compound; space group; case; theory; remark; result; observed
CuAu-ordered GaSb₀.₅As₀.₅; #115; antisite As on the Ga sublattice; r2SCAN+rVV10 with HSE06 band edges; further charges may be stable; emission width at 300 K (electron capture at charge +1) 0.22 eV; -
a-ZrO₂ with a crystalline MoV overlayer, with 2 interfacial O atoms per nm²; -; -; r2SCAN meta-GGA; "a learned potential made the glass; this method failed its lab check"; effective work function 3.994 eV; -
Ti₄B₄CN; #166; -; r2SCAN meta-GGA; -; volume 9.1 Å³ per atom; -
GaAgCa₂Se₄; #121; -; optB88-vdW; -; hole mass (harmonic mean over directions) 2.129 m_e; -
UTl₂O₂F₄; #12; -; r2SCAN+rVV10; -; "energy above hull 0.0 meV/atom; cohesive energy 5.04 eV/atom; density 8.05 g/cm³; formation energy with spin-orbit coupling -2.795 eV/atom"; -
Bi₂Ga₂Cr; #72; -; MGGAC; -; "density of states within about 0.2 eV of the Fermi level 0.180 states/eV per atom; spin polarisation near the Fermi level -16.14 %; largest spin moment on one atom 2.425 μB"; -
Ca2Mg3Au2In; Cm; -; r2SCAN meta-GGA; -; "interband ε2 (3 eV) 8.2; interband ε2 (5 eV) 3.2"; -
SnMnF₆; #2; -; PBEsol+DMFT; not the ground state; "largest lasting moment of a d shell in the paramagnet 4.917 μB; largest instantaneous moment of a d shell 4.926 μB"; -
NiTi₂; #227; -; r2SCAN meta-GGA; -; formation energy -0.28 eV per atom; formation enthalpy = -75.8 kJ/mol (by solution calorimetry)
Zr9C4O2; P-3c1; -; r2SCAN meta-GGA; the magnetic order is undecided; net magnetic moment 0.06 μB per atom; -
CuNa₃H₄; #31; -; r2SCAN shifted to the HSE06 gap; -; "refractive index at long wavelengths 1.88; electronic permittivity 3.54; refractive index at 589 nm 1.99; birefringence at long wavelengths 0.023; birefringence at 589 nm 0.033; Abbe number 11"; -
ZnCu₄Sc; #216; -; DFT (PBEsol); -; volume 13.3 Å³ per atom; -